Computed values

Ag2ZnIn7 (I4/mmm), (112) surface; DFT (r2SCAN); WF 4.07 eV
RbCr3S5 (C2/m, no. 12), temp. 300 K; DFT (r2SCAN); lattice thermal conductivity along the a axis within a single 100 nm grain 1.7 W m-1 K-1; lattice thermal conductivity κ_L of an individual 100 nm crystallite along the b axis 8.4 W m-1 K-1; intragrain lattice thermal conductivity along c for a grain size of 100 nm 2.8 W m-1 K-1
MgCd2Te3 (Cc, no. 9); r2SCAN+rVV10 and r2SCAN (remark: signs depend on the cell's orientation); piezoelectric matrix element e31 (stress-charge form) 0.07 C/m²; piezoelectric matrix element e32 (stress-charge form) 0.06 C/m²; piezoelectric matrix element e33 (stress-charge form) -0.13 C/m²; piezoelectric matrix element e35 (stress-charge form) 0.00 C/m²
wurtz-stannite Li2CdSiS4; DFT (r2SCAN); mean on-site interatomic force constant (IFC) for Li 49 N/m; mean on-site interatomic force constant (IFC) for Cd 91 N/m; mean on-site interatomic force constant (IFC) for Si 308 N/m; mean on-site interatomic force constant (IFC) for S 148 N/m
K2Mg2PSb (P4mm, no. 99); PET-MAD-S 1.6 (machine-learned potential); lowest zone-center optical phonon frequency (negative if imaginary) 89.36 cm^-1; isotropic average of the lattice thermal conductivity tensor at 300 K 3.162 W m-1 K-1; κ_L perpendicular to c at 300 K 4.007 W m-1 K-1; lattice thermal conductivity parallel to c (300 K) 1.471 W m-1 K-1; orientation-averaged phonon thermal conductivity at 300 K for isotopically pure material 3.204 W m-1 K-1
Ti3Ni4 (I4/mmm); PET-OMat-S (machine-learned potential); cell volume per atom 13.1 Å³/atom; vs experimental value: Ti3Ni4 (R-3): volume 13.23 Å³/atom (diffraction)
BaMoF8 (P422, no. 89); hybrid DFT (HSE06); calculated VBM–CBM gap 3.94 eV
CaCdS2 (R-3m, no. 166); QSGW with the vertex; vertex-corrected QSGW band gap 3.90 eV; smallest direct gap in vertex-corrected quasiparticle self-consistent GW 4.11 eV